Simulation summary

AlSb (F-43m), at 2 GPa
functional: PBEsol
remark: doubtful
average linear CTE at 300 K: 2.191 10⁻⁶/K
measured: AlSb (zincblende, F-43m) at ambient pressure: linear thermal expansion coefficient = 3.7 10⁻⁶/K (300 K)

diamond cubic Si, at 6 GPa
functional: PBEsol
remark: doubtful
average linear CTE at 300 K: 0.411 10⁻⁶/K
measured: Si (diamond cubic, Fd-3m) at ambient pressure: linear thermal expansion coefficient = 2.6 10⁻⁶/K (300 K)

B1 KI, at 2 GPa
functional: PBEsol
remark: doubtful: the k-mesh, or the interpolation on it, may be too coarse
average linear CTE at 300 K: 23.15 10⁻⁶/K
macroscopic Grüneisen parameter at 300 K: 1.406
measured: KI (Fm-3m) at ambient pressure: linear thermal expansion coefficient = 43 10⁻⁶/K (313 K), Grüneisen parameter = 1.63 (298.15 K, thermodynamic)